Calculated properties

Task: estimate the r2SCAN meta-GGA result for the (0001) surface of Na2Pb(BO3)2 [R-3].
Answer: surface ionization potential 4.25 eV

Q: What does rMS-RPBEl give for tetragonal Mn2TmGe2 [I4/mmm]?
A: The density of states within about 0.2 eV of the Fermi energy is 1.274 states/eV per atom, the spin polarization ratio near the Fermi energy is -74.81 % and the largest on-site spin moment is 2.364 μB.
In the lab, Mn2TmGe2 (I4/mmm) shows an ordered moment of 6.63 μB (polycrystal, for Tm, 2 K, neutron powder diffraction).

Task: estimate the r2SCAN meta-GGA result for orthorhombic SnAlSc [Cmcm].
Answer: C<sub>11</sub> 140 GPa, C<sub>12</sub> 62.3 GPa, C<sub>13</sub> 35.9 GPa, C<sub>22</sub> 103 GPa, C<sub>23</sub> 31.4 GPa and C<sub>33</sub> 196 GPa

Task: estimate the r²SCAN+rVV10 result for Si<sub>0.85</sub>P<sub>0.15</sub>O<sub>2.075</sub> glass (remark: a learned potential made the glass; the cells have voids).
Answer: density ρ 2.27 g/cm³

Task: estimate the HSE06 hybrid DFT result for orthorhombic MgCaB<sub>14</sub>(010) surface [Imma] (a half layer of CaMg termination above B, from the bulk band edges).
Answer: surface ionization potential 4.23 eV

Q: What does DFT (PBEsol) give for cubic Os<sub>4</sub>CaSb<sub>12</sub> [Im-3] (keeping the CaFe<sub>4</sub>Sb<sub>12</sub> lattice)?
A: The density of states within about 0.4 eV of the Fermi energy is 0.627 states/eV per atom.

Task: estimate the r2SCAN meta-GGA result for tetragonal ScLaB<sub>12</sub> [P4/mmm].
Answer: bulk modulus 175 GPa

Task: estimate the DFT (PBEsol) result for YCu2Ga3 [P6/mmm].
Answer: bulk modulus 105 GPa